Measured properties

composition & method & volume of the unit cell [Å³] \\
\hline
SmCuS2 (P21/c, Z = 4, diffraction) & experiment & 308.6 \\
Hg2Rh (P4/mmm, 3 atoms per cell, diffraction) & experiment & 62.09 \\
LuCuSn (CaIn2 type, P63/mmc, 6 atoms per cell) & experiment & 122 \\
FeSi2 (tetragonal, P4/mmm, Z = 1) & experiment & 37.02 \\
ScPt (Pm-3m, Z = 1, diffraction) & experiment & 34.9 \\
TbGe2Ir (Immm, Z = 8, diffraction) & experiment & 597.6 \\
Mg54Ag17 (Immm, Z = 2, diffraction) & experiment & 2967 \\
Pr2Zr2O7 (cubic pyrochlore, Fd-3m, 88 atoms per cell, 300 K, powder X-ray diffraction) & experiment & 1228 \\
Th3Sb4 (D7_3, I-43d, Z = 4) & experiment & 826.3 \\
Mn3O4 (tetragonal, I41/amd, Z = 4) & experiment & 313.4 \\
TiBO3 (R-3c, hexagonal axes, Z = 6, diffraction) & experiment & 282.6 \\
C12H6I2N (P-1, 42 atoms per cell, 293 K, diffraction) & experiment & 613.1 \\
Tm2SiO5 (P21/c, 32 atoms per cell, diffraction) & experiment & 390.3 \\
C9H7BrO2 (P1, 38 atoms per cell, 100 K, diffraction) & experiment & 394.4 \\
Na2MnCrF7 (P3121, 66 atoms per cell, diffraction) & experiment & 866.4 \\
BaO (Fm-3m, 8 atoms per cell) & experiment & 168.6 \\
Nd3MnBi5 (P63/mcm, 18 atoms per cell, 193 K, X-ray diffraction) & experiment & 505.5 \\
GdAl9Ni3 (R32, hexagonal axes, Z = 6, diffraction) & experiment & 1268 \\
RuSe2 (Pa-3, 12 atoms per cell, powder, 300 K, synchrotron X-ray diffraction) & experiment & 209.8 \\
Rb2Na4Co2O5 (P42/mnm, Z = 2, diffraction) & experiment & 428.2 \\
La5C2Br9 (Pnma, Z = 4, 293 K, diffraction) & experiment & 1855 \\
EuAuAs (Ni2In type, P63/mmc, 6 atoms per cell, powder, X-ray diffraction) & experiment & 141.8 \\
Pd5InAs (P4/mmm, 7 atoms per cell, powder XRD) & experiment & 110.9 \\
Kr (fcc, Fm-3m, 4 atoms per cell, solidified gas) & experiment & 196.1 \\
Li2S (cF12, Fm-3m, Z = 4) & experiment & 187.1 \\
Ce2NiB10 (Pbam, Z = 2, powder X-ray diffraction) & experiment & 267.1 \\
Hf2Al3 (Fdd2, Z = 8) & experiment & 724.2 \\
Cu2CoGeS4 (I-42m, 16 atoms per cell, X-ray powder diffraction) & experiment & 293.7 \\
ScN (rock-salt, Fm-3m, 8 atoms per cell, relaxed) & experiment & 91.19 \\
C8H9O3 (P-1, Z = 2, 299 K, diffraction) & experiment & 376.6 \\
PdPb2 (I4/mcm, Z = 4, diffraction) & experiment & 275.4 \\
CeRhAl4Si2 (P4/mmm, Z = 1, single crystal, 295 K, single-crystal X-ray diffraction) & experiment & 143.8 \\